Computed values

orthorhombic BaAuSF in Cmme, N_S, defect formation energy minimized over growth conditions
functional: r²SCAN with HSE06 band edges
formation energy for EF in the middle of the band gap: 3.68 eV

monoclinic Mn4O(PO4)2 in P21/c
functional: HSE06 hybrid DFT
calculated band-gap energy: 3.97 eV

cubic manganese (Mn) in Im-3m
functional: r2SCAN meta-GGA
V/N: 14.9 Å³ per atom
experiment: Mn (I-43m): volume = 12.20 Å³/atom (diffraction)

a-Hf18.18Si18.18O45.45N18.18, Br_O, average over sites
functional: HSE06 hybrid DFT
remark: this method failed its lab check in oxides; a learned potential made the glass; only 1 of 6 sites gave a value
defect U_eff, charge state 0: 0.43 eV

triclinic ordered Hf0.875Zr0.125O2 in P1, Hf_i
functional: HSE06 hybrid DFT
(+3/+4) charge transition level above the VBM: 3.99 eV
(+3/+4) charge transition level below the CBM: 1.92 eV
(0/+1) charge transition level above the VBM: 4.42 eV
(0/+1) charge transition level below the CBM: 1.49 eV

B3 beryllium telluride, Li_Be
functional: HSE06 hybrid DFT
(-1/0) charge transition level above the VBM: 0.13 eV
(-1/0) charge transition level below the CBM: 2.57 eV

monoclinic CuTe2Br in P21/c
functional: HSE06 hybrid DFT
calculated min. direct gap: 1.58 eV
bandgap calculated with spin–orbit coupling (SOC): 1.26 eV
calculated lowest direct bandgap including spin-orbit interaction: 1.53 eV
experiment: optical gap = 1.2 eV (single crystal, 298 K, spectral reflectance)

rhombohedral strontium lead bromide (SrPb3Br8) in R-3m
functional: r²SCAN+rVV10 shifted to the HSE06 gap
RI (long-wavelength limit): 2.07
high-frequency relative permittivity: 4.30
n(589 nm): 2.16
static electronic birefringence: 0.088
birefringence Δn at 589 nm: 0.099
Abbe number Vd: 17

trigonal Np2CmO6 in P-3m1
functional: r2SCAN meta-GGA
total magnetic moment: 12 μB per formula unit
μ0M: 1.17 T
spin polarisation at the Fermi level: 100 %

triclinic Co2Mo2Te2O13 in P1
functional: r²SCAN+U+rVV10
V/N: 15.6 Å³ per atom

triclinic LiMgZn12AlGeF32 in P1
functional: r²SCAN+rVV10
ΔHf: -2.78 eV atom⁻¹

rhombohedral chromium hafnium selenide (CrHf3Se8) in R-3m
functional: r²SCAN+rVV10
d ln M/d ln V: 0.07
B: 28.8 GPa

tetragonal Li-Pa-Ir compound LiPaIr in P4/nmm
functional: r2SCAN meta-GGA
resistivity × MFP, worst axis: 218 ×10⁻¹⁶ Ω m²

rhombohedral Ba-Mg-Pd-Ga compound BaMg2Pd2Ga2 in R-3m
functional: r2SCAN meta-GGA
interband part of Im ε(ω) at a photon energy of 3 eV: 6.3
interband part of Im ε(ω) at a photon energy of 5 eV: 4.6

cubic zinc titanium selenide (ZnTi2Se4) in Fd-3m
functional: r2SCAN meta-GGA
interband part of Im ε(ω) at a photon energy of 3 eV: 6.4
interband part of Im ε(ω) at a photon energy of 5 eV: 11

monoclinic C15H8F5NO3 in P21
functional: r²SCAN+rVV10
minimum C–H interatomic distance: 1.08 Å
minimum C–O interatomic distance: 1.20 Å
minimum C–N interatomic distance: 1.28 Å
minimum C–F interatomic distance: 1.33 Å
shortest C–C bond length: 1.38 Å

1T-SnSe2 in P-3m1
functional: HSE06+D3(BJ)
calculated minimum direct band gap: 1.854 eV
median optical transition energy: 4.994 eV
experiment: smallest direct gap = 1.62 eV (optical measurement)

BaSrCa2Si2 in P21/m
functional: r2SCAN meta-GGA
net magnetization: 0.00 μ_B/atom

nitronium nitrate (dinitrogen pentoxide) in P63/mmc
functional: r²SCAN+rVV10
B0: 27 GPa

hexagonal lanthanum manganese gallium selenide (La3MnGaSe7) in P63
functional: r²SCAN+rVV10
electron effective mass: 4.20 m0

trigonal ordered Cs1.5K0.5HgF4 in P-3m1
functional: r2SCAN meta-GGA
electron effective mass: 0.84 m0

TaW4Ir5 in P4/mmm
functional: r2SCAN meta-GGA
remark: metallic, and in good metals electrons carry most of the heat
K/G: 1.83
vl: 5.38 km/s
transverse sound velocity: 3.03 km/s
Debye sound velocity vD: 3.37 km/s
characteristic Debye temperature Θ: 406 K
minimum lattice contribution to the thermal conductivity: 1.0 W/(m·K)

tetragonal W-Ni-Pd compound WNi6Pd in P4/mmm
functional: r2SCAN meta-GGA
B0: 228 GPa

monoclinic CsAuTe2Se in C2/c, (010) surface plane, 13.2 Å thick film
functional: HSE06 hybrid DFT
surface ionization energy: 4.41 eV